Computed values

r²SCAN+rVV10 gives the (103) surface of KInSe2 (I-42d) a surface energy σ of 0.5 J/m2.

DFT-r2SCAN gives Pd3MgAs (C2/m) a C46 of -0.8 GPa.

DFT-r2SCAN predicts that Hf5ScN6 (C2/m) has a Fermi-level density of states of 0.28 per eV per atom.

DFT-r2SCAN predicts that GdZnAsO (P4/nmm) (at 300 K) has a κL,a of 7.7 W/m·K, a phonon thermal conductivity along b of 7.7 W/m·K and a c-axis lattice thermal conductivity of 2.8 W/m·K.

DFT-r2SCAN predicts that GaNi3LaB (P6/mmm) has a Re εr at 633 nm wavelength of 4.0 and an imaginary part of the dielectric function at 633 nm of 15.

r²SCAN+U gives CrSbO5 (C2/c) (at 300 K) a lattice thermal conductivity along the a axis within a single 100 nm grain of 6.0 W/m·K, an intragranular κ_lat along the b axis (grain size 100 nm) of 4.7 W/m·K and a κL along c in a single 100 nm grain of 7.6 W/m·K.

DFT-r2SCAN gives Al2Cu2PdNiZr2 (P-4m2) a calculated E_gap of 0.0 eV.

r²SCAN+rVV10 predicts that a film of Au(001) on YOF(0001) has a metal–substrate distance of 2.68 Å.

DFT (LDA) predicts that Ti3Al (P63/mmc) has an atomic volume of 16 Å³ per atom. Experiment gives Ti3Al (P63/mmc) a volume of 16.72 Å³/atom (300 K, diffraction).

DFT (LDA) gives Hf2PtSe6 (P-3m1) (remark: doubtful: it includes the strain energy of another functional's geometry) a formation energy per atom of -1.0 eV per atom.

r²SCAN+DMFT at 600 K with a fixed double counting, paramagnetic predicts that Be4Ni3Co (I4/mmm) has a DMFT bandgap Eg in the PM phase of 0.0 eV, a mass enhancement m*/m from DFT+DMFT of 1.21, an electronic specific heat coefficient γ per formula unit from dynamical mean-field theory of 3.6 mJ/(mol K²), a maximum DMFT instantaneous local moment √⟨m_z²⟩ of 1.23 Bohr magnetons and a largest dynamically screened local magnetic moment along a single axis in the paramagnetic phase (DMFT) of 0.04 Bohr magnetons.

r²SCAN with HSE06 band edges gives H_i in Bi4O7 (P-1) (in equilibrium with the phases into which the crystal would decompose) (remark: further charges may be stable) a formation energy ΔEf with the Fermi level at the center of the bandgap of 0.49 eV.

r²SCAN+rVV10 gives HfTh2Ca3As6 (C2/m) a per-atom electron population of the occupied As(4p) states of 4.2 and a centre of gravity of the occupied As 4p states with respect to the top of the valence band of -1.93 eV.

r²SCAN+rVV10 gives Fm-3m Ir(111) on R-3m BaTiF6(11-20) (remark: this method failed a lab check: work of separation) an interface separation energy of 0.486 J/m2.

r²SCAN+rVV10 predicts that P-62m SrAs(10-10) on P4/nmm LaOCl(001) has an interface separation energy of 0.618 J/m2, a shortest nearest-neighbour distance across the interface of 2.79 Å and a potential step due to the interface dipole of -0.596 eV.

r²SCAN with HSE06 band edges gives Ti_Si in TiSiO4 (F-43m) (in the growth that favours it most) an E_f(q = 0, EF = E_VBM) of 0.46 eV and an E_f(q = -1, EF = E_VBM) of 5.86 eV.

DFT-r2SCAN predicts that AlGa2BAs4 (I-42m) (remark: without LO-TO splitting) has a highest phonon wavenumber at q = 0 (without LO–TO splitting) of 571 cm⁻¹.

DFT-PBEsol gives CaSrCs2I2Br4 (I4/mmm) (on the lattice of Cs2SrMnI2Br4) a softest optical mode frequency at q = 0 (negative if unstable) of -42.73 cm⁻¹.

r²SCAN+rVV10 shifted to the HSE06 gap gives AlAgLa2Se5 (Cmc2_1) an index of refraction along a at a wavelength of 589 nm of 3.14, a refractive index along the b axis at 589 nm of 3.12 and a c-axis refractive index at 589 nm of 3.21.

DFT-r2SCAN predicts that WV2Ge6 (C222) has a Fermi-level density of states of 0.25 per eV per atom.

r²SCAN+rVV10 gives tetragonal CuGaTe2(110)/zinc-blende ZnTe(110) an interface separation work (W_sep) of 0.90 J/m2, a smallest atom-to-atom distance between the two slabs of 2.55 Å and an interface dipole barrier of 0.04 eV.

G0W0 with spin-orbit coupling predicts that ZnMg2Te3 (Cc) has a calculated E_gap of 3.3 eV.

DFT-r2SCAN predicts that orthorhombic Ta2CuO6 (Pmmm) has a √⟨u²⟩ per Cartesian component for Cu at 0 K of 0.039 Å, a √⟨u²⟩ per Cartesian component for Ta at 0 K of 0.028 Å and a √⟨u²⟩ per Cartesian component for O at 0 K of 0.054 Å.

r²SCAN+rVV10 predicts that glassy Al32.6Si10.9O28.3N28.3 (remark: a learned potential made the glass; this method failed its lab check; its conductivities tend to be low) has an Allen–Feldman κ at 100 K of 0.540 W/m·K, an Allen–Feldman κ at 150 K of 0.873 W/m·K, an Allen–Feldman κ at 200 K of 1.13 W/m·K, an Allen–Feldman κ at 250 K of 1.32 W/m·K, an Allen–Feldman κ at 400 K of 1.64 W/m·K and an Allen–Feldman κ at 500 K of 1.74 W/m·K.

DFT-r2SCAN predicts that the 4H hexagonal Ag(10-11) surface (a half layer of Ag termination above Ag and Ag) has a direction-averaged surface stress (tensile positive) of 1.0 N/m.

DFT-r2SCAN gives AgVTeO6 (P-31c) an electron density-of-states effective mass of 1.3 m_0, an electron effective density of states (Nc) at room temperature of 3.8e+19 per cm³, an energy offset of the second conduction band from the first of 0.00 eV, an effective hole mass of 1.5 m_0, a density of states effective mass of holes of 3.1 m_0 and an effective valence band density of states (300 K) of 1.4e+20 per cm³.

DFT-r2SCAN gives Cu2PuO10P2 (C2/m) an electron effective mass along b of 2.8 m_0.

MEAM (force field) gives MnFe2 (Cmcm) a softest optical mode frequency at q = 0 (negative if unstable) of 85.42 cm⁻¹.

DFT-r2SCAN predicts that Na8K3Cs (P3m1) has a formation energy per atom of 0.0 eV per atom.

r²SCAN+U shifted to the HSE06 gap predicts that CoNi3Ca4Si8O24 (P2) has an E_onset (direct absorption, α = 1/μm) of 5.25 eV, a calculated excess of the optical onset over the energy gap of 0.38 eV, an E_onset (direct absorption, α = 10/μm) of 6.94 eV, an optical absorption coefficient for vertical transitions at a wavelength of 589 nm of 0.00 per μm and an ideal solar cell efficiency η (thickness L = 0.5 μm, direct absorption) of 0.0 %.

DFT-r2SCAN predicts that Au5Pd6Mn (Cmmm) has an abs(m_spin) on Mn (SOC) of 4.25 Bohr magnetons.

PBEsol+DMFT predicts that the (101) surface of Fe6Co2N (I4/mmm) (4.1 Å film) has a max. long-lived d moment (PM state) of 2.585 Bohr magnetons and a highest instantaneous on-site magnetic moment of the d electrons of 2.797 Bohr magnetons.